Calculated properties

r2SCAN run on GaAl3P4 (P-43m, cubic) finished: average linear CTE at 1000 K = 5.3 10⁻⁶/K, average linear CTE at 1300 K = 5.3 10⁻⁶/K
r2SCAN run on NaBiO2 (C2/c, monoclinic) finished: calculated direct gap E_g,dir with spin-orbit coupling included = 1.55 eV
r2SCAN run on SrGeOSe2 (P2_12_12_1, orthorhombic), absolute temperature 300 K finished: phonon thermal conductivity in the a direction inside one 100 nm grain = 1.2 W/m·K, κ_L ∥ b (within one 100 nm grain) = 0.65 W/m·K, lattice thermal conductivity along the c axis within a single 100 nm grain = 0.65 W/m·K
HSE06 run on BaB4O7 (Pmn2_1, orthorhombic) finished: calculated direct band gap = 9.08 eV, calculated band-gap energy (incl. SOC) = 8.70 eV, mass density = 4.59 g/cm3, decomposition energy ΔE_d (compound minus competing phases) = 18 meV per atom; vs lab value: BaB4O7 (monoclinic, P21/c): density 3.57 g/cm³ (single crystal)
r2SCAN run on Ag8Zn3Al2 (C2/m, monoclinic) finished: calculated VBM–CBM gap = 0.00 eV
PET-OMAD-S+D3(BJ) (machine-learned potential) run on TaP (I4_1md, tetragonal), +1% [001] uniaxial strain finished: strain energy = 0.938 meV per atom, longitudinal stress in uniaxial tension (+) or compression (−) = 2.007 GPa
r2SCAN run on Ti0.5V0.5Al3 (I4/mmm, tetragonal), chemically disordered alloy finished: mean nearest-neighbour Ti–Al distance = 2.79 Å, mean nearest-neighbour V–Al distance = 2.76 Å
RS-DDH run on Sn2CN4 (Aea2, orthorhombic) finished: calculated minimum direct band gap = 3.786 eV
r2SCAN run on Ba3SrSn4O12 (Pmmm, orthorhombic) finished: energy above the ground-state hull = 10 meV per atom, crystal binding energy relative to isolated atoms = 5.21 eV per atom, mass density = 6.96 g/cm3, SOC-corrected formation energy = -2.453 eV per atom
r2SCAN+rVV10 run on Zr9S2(110) (I4_1/amd)/Bi2O2Te(101) (I4/mmm) finished: closest atomic contact across the interface = 1.90 Å
r2SCAN+U run on CrF3 (R-3c, rhombohedral), neutral missing F atom (v_F), F-rich conditions finished: defect formation energy = 5.51 eV
r2SCANh, of the electrons alone, at long wavelengths run on SnWO4 (Pnna, orthorhombic) finished: birefringence = 0.230, RI = 2.436
r2SCAN+rVV10 run on Ba4PbS5 (I4, tetragonal) finished: energy above the ground-state hull = 4 meV per atom, crystal binding energy relative to isolated atoms = 4.83 eV per atom, mass density = 4.83 g/cm3, SOC-corrected formation energy = -2.067 eV per atom
r2SCAN run on Y4Mg7Si6 (C2/m) finished: bare Drude plasma energy = 2.35 eV, smallest principal Drude plasma energy ħω_p = 1.73 eV, lowest plasmon energy = 14.10 eV, total solar absorptance of an opaque surface = 51 %, T_vis of a 10 nm film = 23 %, width of the photon-energy range with hyperbolic dispersion = 0.00 eV
r2SCAN+rVV10 run on Cs3AcU2Te6 (C2/m, monoclinic) finished: electron effective mass m* = 0.43 m0
HSE06 run on non-crystalline LaAlO3, H substituting for O (H_O) (remark: this method failed its lab check; a learned potential made the glass; the carrier often lies away from the defect) finished: standard deviation of the (+1/0) charge transition level above the VBM across sites = 0.18 eV, standard deviation of the (0/-1) charge transition level above the VBM across sites = 0.43 eV, standard deviation of the (+1/-1) charge transition level above the VBM across sites = 0.18 eV
r2SCAN+D3(BJ) run on Pt5Cu (P4/mmm, tetragonal), neutral O interstitial (O_i), 24-atom supercell finished: electronic DOS in a window of about ±0.4 eV centered on the Fermi energy = 1.213 states/eV per atom
r2SCAN+rVV10 run on C13H24ClNO (P-1) finished: effective hole mass along a direction 26 degrees from the crystallographic b axis = 46 m0
HSE06 run on skippenite (Bi2TeSe2) (R-3m, rhombohedral) finished: calculated direct band gap = 1.19 eV; vs lab value: Bi2TeSe2 (alloy, R-3m): band gap 0.25 eV (ARPES at 10-80 K)
r2SCAN run on MgCoGa4 (Pmma, orthorhombic) finished: electric field gradient V_zz at Mg = -1.54 ×10²¹ V/m², asymmetry parameter η of the Mg EFG tensor = 0.63, Mg quadrupolar coupling constant C_Q (absolute value) = 7.42 MHz, highest Mg NQR frequency = 2.09 MHz, electric field gradient V_zz at Co = -0.81 ×10²¹ V/m², asymmetry parameter η of the Co EFG tensor = 0.19
r2SCAN+rVV10 with HSE06 band edges run on Ba3P2Se8 (P2_1/c, monoclinic), Sr substituting for Ba (Sr_Ba), reduced coordinates (0.42, 0.52, 0.33), position 4e finished: (+1/0) CTL above the VBM = 0.06 eV, (+1/0) CTL below the CBM = 1.98 eV
r2SCAN with HSE06 band edges run on Bi2(SeO3)2(SeO4) (C2/c, monoclinic), H interstitial (H_i), Δμ from equilibrium with the host's decomposition products finished: formation energy at the VBM for charge state +1 = -1.18 eV, formation energy at the VBM for charge state -1 = 3.57 eV
PBEsol run on RhCu2Al4 (Cmmm, orthorhombic), -2% equibiaxial strain in (001) finished: mean atomic volume = 13.9 Å3/atom
r2SCAN run on NiBeSi (Cmce, orthorhombic) finished: net spin moment = 0.00 μB/atom